Calculated properties

Ba2SrH4Cl2 (I4/mmm)
functional: an estimate of Ce³⁺'s light (PBEsol ΔSCF and a learned potential's force constants)
estimated Ce³⁺ Stokes shift: 0.59 eV
est. emission FWHM per band (Ce³⁺ doublet, 300 K): 412 meV

1L PtSe$_{2}$ contacted by NiAl(110)
functional: r²SCAN+rVV10 with HSE06 band edges
remark: this method failed a lab check: a barrier's change between two contacts, against spectra
electron Schottky barrier: 1.025 eV
hole Schottky barrier: 0.716 eV

SiC$_{2}$N$_{4}$ (Pn$\bar{3}$m), electrons in the conduction band
functional: r²SCAN+SOC
maximum PF/τ at 300 K: 29 ×10¹⁰ W/(m K² s)
maximum PF/τ at 600 K: 46 ×10¹⁰ W/(m K² s)
maximum PF/τ at 900 K: 58 ×10¹⁰ W/(m K² s)

strontium iron phosphide (SrFe$_{2}$P$_{4}$) (I4/mmm), Se$_{P}$, on 1 of 16 sublattice sites
functional: HSE12s
remark: doubtful: the cells may differ in a second way, such as a distortion that only some of them made, so their differences needn't come from the stated change
N(E) within ~0.4 eV of E$_{F}$: 0.190 states/eV per atom

Ta2O3 (P4/m)
functional: HSE06
calculated VBM–CBM gap: 0.00 eV

FrCmTe$_{2}$ (P6$_{3}$/mmc)
functional: HSE06
calculated VBM–CBM gap: 2.01 eV

intermetallic TiNbMo (I4mm)
functional: r²SCAN
L* (CIELAB colour): 82
redness (a*): -1
CIELAB b* (+ yellow, − blue): 2
CIELAB chroma: 2

lithium tungsten oxide (LiWO$_{3}$) (C2/m)
functional: r²SCAN+U
volume: 11.3 Å3/atom

Ag2AlTi2S6 (C2/m)
functional: r²SCAN
occupied S 3p band center relative to the valence band maximum: -3.42 eV

indium aluminum arsenide (InAlAs$_{2}$) (P3m1), in the unit cell of GaAlAs$_{2}$
functional: HSE06
average nearest-neighbor distance: 2.438 Å
mean bond length between the In site and its 4 nearest neighbours: 2.514 Å

CoSnB$_{2}$O$_{6}$ (R$\bar{3}$), (01$\bar{1}$2) slab, terminated by a half layer of B$_{2}$O$_{2}$, with 2 O beneath, from the bulk band edges
functional: r²SCAN+U
E$_{vac}$ − E$_{CBM}$: 4.17 eV

amorphous germanium-silicon-antimony-tellurium (29 at.% Ge, 24 at.% Si, 16 at.% Sb and 31 at.% Te)
functional: r²SCAN+rVV10
remark: a learned potential made the glass; this method failed its lab check; its conductivities tend to be low
thermal conductivity at 600 K from Allen-Feldman theory: 0.167 W m⁻¹ K⁻¹

Ti3Ni3PdAs4 (Pm)
functional: r²SCAN
(ρλ)_max (worst transport axis): 144 ×10⁻¹⁶ Ω m²

cesium sulfide (CsS$_{3}$) (P$\bar{1}$)
functional: r²SCAN+rVV10
K$_{0}$: 16 GPa

copper gold gallium oxide (CuAuGa$_{2}$O$_{4}$) (P$\bar{6}$m2)
functional: r²SCAN
phonon free energy F$_{ph}$(50 K): 62 meV/atom
phonon free energy F$_{ph}$(100 K): 60 meV/atom
phonon free energy F$_{ph}$(200 K): 49 meV/atom
phonon free energy F$_{ph}$(298 K): 31 meV/atom
phonon free energy F$_{ph}$(600 K): -63 meV/atom
phonon free energy F$_{ph}$(1000 K): -242 meV/atom

intermetallic Ti$_{4}$Fe$_{3}$Ir (P4/mmm)
functional: r²SCAN
density ρ: 8.38 g/cm^3

SrSnO3 (Imma), Li on Sr's site, in the growth that favours it most
functional: r²SCAN with HSE06 band edges
remark: The perfect crystal gains by a distortion that a defect or a carrier set off in another calculation, so it is probably unstable at 0 K, and these numbers are for the undistorted form
defect formation energy at the valence band maximum (q = +2): 1.91 eV
defect formation energy at the valence band maximum (q = 0): 2.47 eV
defect formation energy at the valence band maximum (q = -1): 3.44 eV

Hf2TaS2Se4 (P3m1), neutral Se vacancy (site 4 of 4), 36-atom cell
functional: HISS
N(E) within ~0.4 eV of E$_{F}$: 0.082 states/eV per atom

strontium iridium germanide (Sr$_{2}$Ir$_{2}$Ge) (C2/c)
functional: r²SCAN
⟨ε$_{2}$^inter⟩ (800–2500 nm): 20

intermetallic Nb$_{3}$Mo$_{3}$Al$_{2}$ (R32)
functional: r²SCAN
ω$_{p}$: 2.94 eV
square root of the mean-square Fermi velocity: 2.37 ×10⁵ m/s
product of electrical resistivity ρ and carrier mean free path λ: 14.3 ×10⁻¹⁶ Ω m²
lowest plasma frequency ω$_{p}$: 2.93 eV
maximum plasma frequency: 2.95 eV
resistivity–mean free path product along the best axis: 14.0 ×10⁻¹⁶ Ω m²

Chinese purple (CuBaSi$_{2}$O$_{6}$) (I4$_{1}$/acd), at 300 kelvin
functional: r²SCAN
50% thermal conductivity accumulation frequency at 100 nm grain size: 141 cm^-1
90% thermal conductivity accumulation frequency at 100 nm grain size: 405 cm^-1

K4RhO4 (C2/m)
functional: HSE06
calculated VBM–CBM gap: 2.58 eV

CsLaS2 (P63/mmc)
functional: HSE12s
calculated VBM–CBM gap: 3.36 eV

α-cristobalite GeO$_{2}$, Cu$_{Ge}$, on 1 of 8 sublattice sites
functional: HSE06
unit-cell parameter a: 5.087 Å
c: 7.216 Å
average distance from the impurity site to the 4 nearest atoms: 1.801 Å
relative change in mean atomic volume: -0.336 %

intermetallic GdZnAl (P6$_{3}$/mmc)
functional: r²SCAN
wavelength at the reflectance minimum: 440 nm
reflectivity at the dip wavelength: 40 %

intermetallic VPtGa (P2$_{1}$/m)
functional: r²SCAN
remark: metallic, and in good metals electrons carry most of the heat
Pugh's ductility index (B/G): 3.44
longitudinal sound velocity: 4.32 km s⁻¹
shear wave velocity: 1.98 km s⁻¹
Debye-averaged speed of sound: 2.23 km s⁻¹
Debye temperature: 271 K
minimum lattice contribution to the thermal conductivity: 0.77 W m⁻¹ K⁻¹

scandium aluminum zirconium selenide (ScAlZrSe$_{5}$) (Pnma)
functional: r²SCAN+rVV10
volume: 26.6 Å3/atom

W$_{3}$Ta$_{2}$RuAl$_{2}$Mg$_{2}$Ba$_{10}$O$_{30}$ (Immm)
functional: r²SCAN+U
calculated VBM–CBM gap: 0.70 eV

Ni3CuN (Pm-3m)
functional: r²SCAN
d$_{NN}$(Ni–N): 1.85 Å
d$_{NN}$(Ni–Cu): 2.62 Å

perovskite CoRbF$_{3}$
functional: r²SCAN0
remark: the highest polar mode's
zone-center transverse-optic mode frequency ω$_{TO}$: 401 cm^-1

Zr2Ta3Fe (P63/mmc)
functional: r²SCAN
L* (CIELAB colour): 81
redness (a*): -1
CIELAB b* (+ yellow, − blue): 6
CIELAB chroma: 6

RbCeSn2Br8 (P-1)
functional: r²SCAN+U
Ce atomic magnetic moment μ(Ce): 1.01 Bohr magnetons